Calculations on Na3SeF (Pm-3m) with r2SCAN meta-GGA yield a mean Bader charge on sodium atoms of 0.85 e, a mean Bader charge on selenium atoms of -1.64 e and a mean Bader charge on fluorine atoms of -0.92 e.
With r2SCAN meta-GGA, we obtain for Ta4Pd2N (Fd-3m) a partial DOS of Ta 5d states at E<sub>F</sub> per eV and Ta atom of 0.67, a partial DOS of Pd 4d states at E<sub>F</sub> per eV and Pd atom of 0.31 and a partial DOS of N 2p states at E<sub>F</sub> per eV and N atom of 0.076.
Calculations on MgAl<sub>2</sub>Te<sub>4</sub> (I-42m) with r2SCAN+rVV10 yield a bulk modulus K of 34 GPa.
In the lab, ZrSiO4 (I41/amd) shows a band gap of 7.1 eV (estimate from synchrotron-excited luminescence spectra). With r2SCANh, we obtain for ZrSiO4 (F-43m) a theoretical VBM–CBM gap of 6.23 eV.
With r2SCAN meta-GGA, we obtain for LaMnRhP<sub>2</sub> (I-4m2) a DOS at the Fermi level of 0.55 per eV per atom.
With r2SCAN+rVV10, we obtain for YInBr<sub>6</sub> (C2) (at a temperature of 300 K) a phonon frequency below which 50% of the heat is carried of 24 cm-1 and a phonon frequency below which 90% of the heat is carried of 66 cm-1.
Calculations on Al<sub>2</sub>RuCu (Fm-3m) with vdW-DF2 yield a lowest optical-branch frequency at the BZ center (negative for an imaginary mode) of 132.8 cm-1.
In the lab, the interface of Si with ZrO2 shows a valence band offset of 2.95 eV (in size, XPS) and a conduction band offset of 1.76 eV (ZrO2's edge is the higher, film, XPS). With r2SCAN+rVV10 with HSE06 band edges, we obtain for the ZrO<sub>2</sub>(110) (Fm-3m)/Si(100) (Fd-3m) interface a VBO (ZrO<sub>2</sub> relative to Si) of -3.96 eV and a CBO (ZrO<sub>2</sub> relative to Si) of -0.0765 eV.
Calculations on Fe<sub>5</sub>Pt<sub>4</sub>Mn (P4/mmm) with DFT (PBEsol) yield a lowest optical-branch frequency at the BZ center (negative for an imaginary mode) of 49.94 cm-1.
With r2SCAN+rVV10, we obtain for Sr<sub>6</sub>PS<sub>4</sub> (Cmcm) a partial DOS of Sr 4d states at E<sub>F</sub> per eV and Sr atom of 0.037, a partial DOS of P 3p states at E<sub>F</sub> per eV and P atom of 0.017 and a partial DOS of S 3p states at E<sub>F</sub> per eV and S atom of 0.002.
Calculations on Pnnm Ti2Se(100) on Fd-3m La2Hf2O7(110) with r2SCAN+rVV10 with HSE06 band edges (remark: this method failed a lab check: a barrier's change between two metals on one substrate) yield an n-type Schottky barrier height of 1.96 eV and a p-type Schottky barrier height of 3.95 eV.
With r2SCAN meta-GGA, we obtain for Mg<sub>2</sub>Hf<sub>2</sub>Ti (I4/mmm) a 11 component of the elastic stiffness tensor in Voigt notation of 162 GPa, a 12 component of the elastic stiffness tensor in Voigt notation of 23.2 GPa, a 13 component of the elastic stiffness tensor in Voigt notation of 41.8 GPa, a 33 component of the elastic stiffness tensor in Voigt notation of 109 GPa, a 44 component of the elastic stiffness tensor in Voigt notation of 58.9 GPa and a 66 component of the elastic stiffness tensor in Voigt notation of 22.4 GPa.
With r2SCAN meta-GGA, we obtain for Mg<sub>4</sub>Ag<sub>2</sub>In (R-3m) a volume of 20.9 Å3/atom.
Calculations on Ba2MgAg2 (C2/m) with r2SCAN meta-GGA yield a CIELAB lightness of 82, a color coordinate a* of 3, a colour coordinate b* of 7 and a CIE 1976 a,b chroma of 8.
Calculations on ScPd5Au2 (Pbam) with r2SCAN meta-GGA yield a number of electrons in occupied 3d states per Sc atom of 1.7, a DOS-weighted average of E − E<sub>F</sub> over occupied Sc 3d states of -2.97 eV, a number of electrons in occupied 4d states per Pd atom of 9.4, a DOS-weighted average of E − E<sub>F</sub> over occupied Pd 4d states of -2.47 eV, a number of electrons in occupied 5d states per Au atom of 9.7 and a DOS-weighted average of E − E<sub>F</sub> over occupied Au 5d states of -4.48 eV.
Calculations on Co<sub>2</sub>Pt<sub>8</sub>ZnCd (I4/mmm) with HSE06 hybrid DFT yield a formation energy from the elements of -0.40 eV atom⁻¹.
With r2SCAN meta-GGA, we obtain for Sr2Ag3Al4Si (P-4m2) a mean Bader charge on strontium atoms of 1.37 e, a mean Bader charge on silver atoms of -1.63 e, a mean Bader charge on aluminum atoms of 0.92 e and a mean Bader charge on silicon atoms of -1.53 e.
Calculations on K<sub>2</sub>Sn<sub>2</sub>Si<sub>2</sub>O<sub>7</sub> (P-3m1) with HSE06 hybrid DFT yield a theoretical VBM–CBM gap of 3.26 eV.
As measured, ScVO4 (I41/amd) has an optical gap of 3.49 eV (77 K, lowest band of the luminescence excitation spectrum). Calculations on zircon-type scandium orthovanadate (I4<sub>1</sub>/amd) with rSCAN yield a theoretical minimum direct energy gap of 2.970 eV.
With r2SCAN meta-GGA, we obtain for V<sub>5</sub>FeIr<sub>4</sub> (P4/mmm) an interband part of Im ε(ω) at a photon energy of 3 eV of 31 and an interband part of Im ε(ω) at a photon energy of 5 eV of 11.
With MS1, we obtain for Mg2Sc6O (Fm-3m) a formation energy from the elements of -0.66 eV atom⁻¹.
Calculations on HgB<sub>12</sub>H<sub>12</sub> (C2/c) with HSE06 hybrid DFT yield a theoretical VBM–CBM gap of 3.56 eV.
Calculations on TaP4S6Cl5 (P-1) with r2SCAN+rVV10 shifted to the HSE06 gap yield a real part of the refractive index at 589 nm with the electric field 9° off the a axis of 2.28, a RI at 589 nm (15° from the c axis) of 2.34 and an index of refraction at 589 nm for light polarized almost perpendicular to the ac-plane of 2.53.
With r2SCAN + spin-orbit coupling, we obtain for holes in MgTi2O5 (C2/c) a S at carrier concentration 1e+18 cm⁻³ and T = 600 K of 796 μV/K, a S at carrier concentration 1e+19 cm⁻³ and T = 600 K of 598 μV/K, a S at carrier concentration 1e+20 cm⁻³ and T = 600 K of 400 μV/K and a S at carrier concentration 1e+21 cm⁻³ and T = 600 K of 211 μV/K.